## VWC$_2$ (space group Pmm2, No. 25)
DFT-r2SCAN results
remark: without LO-TO splitting
highest phonon wavenumber at q = 0 (without LO–TO splitting): 649 cm^-1

## Hf$_2$CsSe$_3$F$_3$ (space group P-3, No. 147)
r2SCAN+rVV10 results
remark: without LO-TO splitting
highest phonon wavenumber at q = 0 (without LO–TO splitting): 581 cm^-1

## B1 HfC
DFT-PBEsol results
remark: without LO-TO splitting
highest phonon wavenumber at q = 0 (without LO–TO splitting): 450 cm^-1

## α-Li$_2$O, +1% biaxial strain in the (001) plane
DFT-PBEsol results
remark: without LO-TO splitting
highest phonon wavenumber at q = 0 (without LO–TO splitting): 537 cm^-1
experiment: unstrained Li2O (antifluorite, Fm-3m): highest zone-centre phonon 520 cm⁻¹ (powder, Raman spectroscopy)

## ScBaGeH (space group P-6m2, No. 187)
DFT-PBEsol results
remark: without LO-TO splitting
highest phonon wavenumber at q = 0 (without LO–TO splitting): 747 cm^-1

## MoWTaC$_2$ (space group R3m, No. 160)
PET-MAD-S 1.6 (machine-learned potential) results
remark: without LO-TO splitting
highest phonon wavenumber at q = 0 (without LO–TO splitting): 599 cm^-1

## Ca$_2$SbBr (space group R-3m, No. 166)
r2SCAN+rVV10 results
remark: without LO-TO splitting
highest phonon wavenumber at q = 0 (without LO–TO splitting): 212 cm^-1

## NbTaW2 (space group P4/mmm)
DFT-PBEsol results
remark: without LO-TO splitting
highest phonon wavenumber at q = 0 (without LO–TO splitting): 242 cm^-1